Task: estimate the r²SCAN+D4 result for tetragonal IrSeI [P42/mmc, tetragonal].
Answer: volume 25.9 Å^3/atom

Task: estimate the r²SCAN+rVV10 fit to orders, mean field result for trigonal Cr2S2BrCl [P3m1, trigonal] (transition: Curie).
Answer: mean-field T_C from exchange constants fitted to the energies of magnetic configurations 562 K

Task: estimate the r²SCAN result for hexagonal Co2SrH6 [P63/mcm, hexagonal] (remark: the magnetic order is undecided).
Answer: largest atomic magnetic moment 0.92 Bohr magnetons, μ_0M 0.28 T, abs((N_↑ − N_↓)/(N_↑ + N_↓)) at E_F 52 % and energetic preference for ferromagnetism over the lowest-lying alternative ordering 0.0 meV per magnetic atom

Q: What does PBEsol give for GeC [R-3m] (+1.2% biaxial strain in the (0001) plane)?
A: The compression modulus is 148 GPa.

Q: What does r²SCAN+rVV10 give for orthorhombic ZnCsPSe4 [I222, orthorhombic]?
A: The calculated E_P at the smallest direct gap is 0.01 eV.

Task: estimate the r²SCAN+D4 result for triclinic C3HSe [P-1, triclinic].
Answer: ΔH_f 0.26 eV atom⁻¹

Task: estimate the r²SCAN result for SiGe [P-6m2] (+1.6% biaxial strain in the (0001) plane, other dimensions held) (remark: doubtful).
Answer: total (electronic + ionic) dielectric constant 13.1

Q: What does r²SCAN give for hexagonal RuCrBa2O6 [P63mc, hexagonal]?
A: The volume is 13.3 Å^3/atom.

Task: estimate the DD-r²SCANH with spin-orbit coupling result for rhombohedral lanthanum aluminium oxide [R-3c, rhombohedral].
Answer: E_g^dir − E_g (DD-r2SCANH) 0.02 eV

Task: estimate the r²SCAN result for orthorhombic sodium tellurate(VI) (Na2TeO4) [Cmmm, orthorhombic].
Answer: volume 14.5 Å^3/atom
Experimentally, Na2TeO4 (Pbcn) has a volume of 13.22 Å³/atom (diffraction).

Q: What does r²SCAN give for cubic Pt4TiNa3 [I-43m, cubic]?
A: The volume is 16.1 Å^3/atom.

Q: What does PBEsol give for C15 Al2Ca [Fd-3m, cubic] (remark: without LO-TO splitting)?
A: The highest optical phonon frequency at Γ is 361 cm-1.

Q: What does r²SCAN+rVV10 give for AlB3O6 [P-31m]?
A: The ΔH_f is -2.60 eV atom⁻¹.

Q: What does r²SCAN+U give for trigonal Fe2Cs3Cl9 [P-3m1, trigonal]?
A: The volume is 28.7 Å^3/atom.
Experiment gives Fe2Cs3Cl9 (P63/mmc) a volume of 28.79 Å³/atom (diffraction).

Task: estimate the HSE06 result for orthorhombic H2Si2O [Pmmn, orthorhombic].
Answer: calculated min. direct gap 1.54 eV

Task: estimate the PBE result for monoclinic CeB3 [P2/m, monoclinic].
Answer: volume 11.6 Å^3/atom

Q: What does r²SCAN+rVV10 give for orthorhombic PtBa2I2 [Pnma, orthorhombic]?
A: The volume is 37.9 Å^3/atom.

Q: What does r²SCAN+rVV10 give for CsNbOBr4 [C2]?
A: The density ρ is 4.52 g cm⁻³, the decomposition energy ΔE_d (compound minus competing phases) is 14 meV/atom and the E_coh is 4.06 eV atom⁻¹.

Q: What does r²SCAN+rVV10 give for tetragonal HgBaSbH [P4/nmm, tetragonal]?
A: The density ρ is 7.79 g cm⁻³, the E_coh is 2.64 eV atom⁻¹ and the DOS at E_F is 0.16 per eV per atom.

Task: estimate the PBE+D3(BJ) result for zinc-blende boron monophosphide [F-43m, cubic].
Answer: average electronic part of the relative permittivity 9.149
When it is measured, the electronic permittivity is 7.8 (300 K).

Q: What does r²SCAN give for tetragonal RuCoMnAs [P4/nmm, tetragonal]?
A: The magnetic moment per atom is 1.25 μ_B/atom.

Q: What does r²SCAN+D3(BJ) give for rhombohedral La2GeCl2 [R-3m, rhombohedral]?
A: The electron band mass is 0.42 mₑ.

Task: estimate the r²SCAN result for Li2Ag4O3 [C2/m].
Answer: density ρ 6.82 g cm⁻³, decomposition energy ΔE_d (compound minus competing phases) 27 meV/atom and E_coh 3.36 eV atom⁻¹

Task: estimate the HSE06 result for orthorhombic WBe3N4 [Pmn21, orthorhombic].
Answer: calculated electronic band gap 4.11 eV